Measured properties

Q: What cell volume V has been measured for C5H11BrN2O (P-1, 40 atoms per cell, 112 K, diffraction)?
A: 362 Å³.

Task: give the experimental result for Al2O3 (trigonal, R-3c, hexagonal axes, 30 atoms per cell, 300 K).
Answer: cell volume V 255 Å³

Task: give the experimental result for Ba2CdS3 (Pnma, Z = 4).
Answer: cell volume V 666 Å³

Task: give the experimental result for SrFeO3 (Pm-3m, Z = 1).
Answer: cell volume V 57 Å³

Task: give the experimental result for PbS (Fm-3m, 8 atoms per cell).
Answer: cell volume V 209 Å³

Task: give the experimental result for K2SnCl6 (Fm-3m, 36 atoms per cell).
Answer: cell volume V 996 Å³

Task: give the experimental result for CoCs3Br5 (tetragonal, I4/mcm, Z = 4).
Answer: cell volume V 1400 Å³

Q: What cell volume V has been measured for Cu10Sb3 (δ′ (hP26), P63/m, 26 atoms per cell)?
A: 368 Å³.

Q: What cell volume V has been measured for Li8SnO6 (R-3, hexagonal axes, Z = 3, neutron diffraction)?
A: 395 Å³.

Task: give the experimental result for TbNiAl4Ge2 (R-3m, hexagonal axes, Z = 3, polycrystal, Guinier powder X-ray diffraction).
Answer: cell volume V 446 Å³

Q: What cell volume V has been measured for MoH2Cl2O3 (Pmn21, Z = 2, diffraction)?
A: 248 Å³.

Task: give the experimental result for EuNi2P2 (ThCr2Si2 type, I4/mmm, Z = 2, X-ray diffraction).
Answer: cell volume V 147 Å³